Compound & Space group & System & lab value & Method & Remark & Result \\
\hline
yttrium nickel boride (YNiB2) & Amm2, #38 & - & - & LDA & - & density of states within about 0.2 eV of the Fermi level 0.651 states/eV per atom; mean Fermi velocity 2.599 10⁵ m/s \\
potassium hexachlorotantalate(IV) & Fm-3m, #225 & +0.5% equibiaxial strain in (110) & - & r2SCAN & - & density of states within about 0.2 eV of the Fermi level 1.002 states/eV per atom; energy relative to the unstrained cell 0.065 meV/atom; mean in-plane stress, positive in tension 0.170 GPa \\
SmAgPb & P63mc & +2.25% shear strain between [1-100] and [0001] & - & PBEsol & doubtful & density of states within about 0.2 eV of the Fermi level 3.401 states/eV per atom \\
La3As2Se & Immm & on the lattice of La3As2S & - & PBEsol & - & density of states within about 0.2 eV of the Fermi level 0.300 states/eV per atom \\
Mo4GeSn3 & P-43m & - & - & SCAN & - & density of states within about 0.2 eV of the Fermi level 0.270 states/eV per atom; spin polarisation near the Fermi level 9.65 %; largest spin moment on one atom 1.980 μB \\
Ti3C2O & C2/m & (010) surface, 9.1 Å film & - & HSE06 & - & density of states within about 0.2 eV of the Fermi level 0.275 states/eV per atom \\
In4NAs2Sb & R3m, #160 & -1% uniaxial strain parallel to [0001] & - & optB88-vdW & - & density of states within about 0.2 eV of the Fermi level 0.118 states/eV per atom \\
Nb2TiMo & C2/m & - & - & PBEsol & - & density of states within about 0.2 eV of the Fermi level 1.284 states/eV per atom; mean Fermi velocity 4.406 10⁵ m/s; shear modulus (Hill average) 44.59 GPa; Young's modulus (Hill average) 123.8 GPa; Drude plasma energy (mean over directions) 7.237 eV; resistivity times mean free path, ρλ (mean over directions) 5.043 10⁻¹⁶ Ω m² \\
Mo-Pt-Cu compound MoPt3Cu2 & P4/mmm, #123 & (101)-oriented surface, film 5.3 angstroms in thickness & - & optB88-vdW & - & density of states within about 0.2 eV of the Fermi level 0.739 states/eV per atom \\
Hf-Al compound Hf4Al & I4/m, #87 & - & - & r2SCAN & - & density of states within about 0.2 eV of the Fermi level 1.106 states/eV per atom; Drude plasma energy (mean over directions) 3.371 eV; Drude plasma energy (in the basal plane) 3.460 eV; Drude plasma energy (along c) 3.185 eV; resistivity times mean free path, ρλ (mean over directions) 12.49 10⁻¹⁶ Ω m²; resistivity times mean free path, ρλ (in the basal plane) 11.97 10⁻¹⁶ Ω m² \\
barium bismuth sulfide (BaBiS3) & Pm-3m, #221 & - & - & WC & - & density of states within about 0.2 eV of the Fermi level 0.574 states/eV per atom \\
Zn-In compound ZnIn & P63/mmc, #194 & - & - & LDA & - & density of states within about 0.2 eV of the Fermi level 0.292 states/eV per atom; mean Fermi velocity 12.37 10⁵ m/s \\
Y4RuIr2 & R-3m & (0001) surface, 15.5 Å film & - & r²SCAN+D3(BJ) & - & density of states within about 0.2 eV of the Fermi level 0.529 states/eV per atom \\
GeSi5C2 & Amm2 & on the lattice of SnSi5C2 & - & HSE06 & - & density of states within about 0.2 eV of the Fermi level 0.168 states/eV per atom \\
YZnNiGe2 & I-4m2 & - & - & PBEsol & - & density of states within about 0.2 eV of the Fermi level 0.224 states/eV per atom; shear modulus (Hill average) 56.72 GPa; Young's modulus (Hill average) 145.9 GPa; elastic constant C11 185.5 GPa; elastic constant C12 64.54 GPa; elastic constant C13 81.46 GPa \\
Fe-Ni-Al compound FeNi3Al4 & P4/mmm, #123 & - & - & LDA & - & density of states within about 0.2 eV of the Fermi level 0.592 states/eV per atom \\
ScZrTi2P2 & I4mm & - & - & PBEsol & - & density of states within about 0.2 eV of the Fermi level 0.715 states/eV per atom; shear modulus (Hill average) 86.58 GPa; Young's modulus (Hill average) 216.1 GPa; elastic constant C11 216.3 GPa; elastic constant C12 125.2 GPa; elastic constant C13 76.23 GPa \\
lanthanum manganese germanide (LaMnGe) & P4/nmm, #129 & - & ordered moment 3.58 μB (for Mn, 2 K, neutron powder diffraction) & BEEF-vdW & - & density of states within about 0.2 eV of the Fermi level 0.862 states/eV per atom; spin polarisation near the Fermi level -66.59 %; largest spin moment on one atom 2.204 μB \\
Nb-W-Pt compound Nb6WPt & I4/mmm, #139 & - & - & HSE06 & - & density of states within about 0.2 eV of the Fermi level 0.568 states/eV per atom; shear modulus (Hill average) 79.64 GPa; Young's modulus (Hill average) 212.9 GPa; elastic constant C11 324.5 GPa; elastic constant C12 179.9 GPa; elastic constant C13 157.6 GPa \\
HfZrNi2Au2Al2 & P3m1 & - & - & MS-PBEl & - & density of states within about 0.2 eV of the Fermi level 0.468 states/eV per atom \\
ordered PbHgSe0.5Te1.5 & R-3m, #166 & - & - & BEEF-vdW & - & density of states within about 0.2 eV of the Fermi level 0.237 states/eV per atom \\
K2SnSTe2 & P3m1, #156 & - & - & optB88-vdW & - & density of states within about 0.2 eV of the Fermi level 0.754 states/eV per atom \\
ZrNbGe2Sb2 & P4mm, #99 & - & - & HSE06 & - & density of states within about 0.2 eV of the Fermi level 0.226 states/eV per atom \\
Si2Ge3C & Imm2, #44 & - & - & LDA & - & density of states within about 0.2 eV of the Fermi level 0.031 states/eV per atom \\
Sc-Ni-Cu compound Sc3NiCu2 & Cmmm, #65 & +3% equibiaxial strain in (001) & - & r²SCAN+rVV10 & - & density of states within about 0.2 eV of the Fermi level 0.656 states/eV per atom; mean in-plane stress, positive in tension 4.464 GPa \\
L10 NiPd & - & - & - & r2SCAN & - & density of states within about 0.2 eV of the Fermi level 1.309 states/eV per atom; mean Fermi velocity 3.046 10⁵ m/s; spin polarisation near the Fermi level -79.12 %; largest spin moment on one atom 0.899 μB \\
MoNb2CN2 & I4/mmm, #139 & - & - & r²SCAN+D3(BJ)+SOC & - & density of states within about 0.2 eV of the Fermi level 0.507 states/eV per atom \\
V2WSiGe5 & P1, #1 & -3.6% uniaxial strain parallel to [010] & - & r2SCAN & - & density of states within about 0.2 eV of the Fermi level 0.471 states/eV per atom; energy relative to the unstrained cell 18.06 meV/atom; uniaxial stress, positive in tension -11.52 GPa \\
RuPt3 & I4/mmm & - & - & r²SCAN+D3(BJ)-ATM & - & density of states within about 0.2 eV of the Fermi level 1.242 states/eV per atom; mean Fermi velocity 3.803 10⁵ m/s \\
Sb3GaN2As2 & Amm2, #38 & at the lattice parameters of In3GaN2As2 & - & vdW-DF-cx & - & density of states within about 0.2 eV of the Fermi level 0.434 states/eV per atom \\
platinum & - & +2% uniaxial strain parallel to [111] & unstrained Pt (Fm-3m): plasma energy 6.6 eV (300 K, infrared Drude fit) & r2SCAN & - & density of states within about 0.2 eV of the Fermi level 1.726 states/eV per atom; mean Fermi velocity 4.317 10⁵ m/s; Drude plasma energy (mean over directions) 8.950 eV; Drude plasma energy (in the basal plane) 9.172 eV; Drude plasma energy (along c) 8.488 eV; resistivity times mean free path, ρλ (mean over directions) 3.643 10⁻¹⁶ Ω m² \\
ScIrSi3 & I4mm & - & - & r2SCAN & - & density of states within about 0.2 eV of the Fermi level 0.281 states/eV per atom \\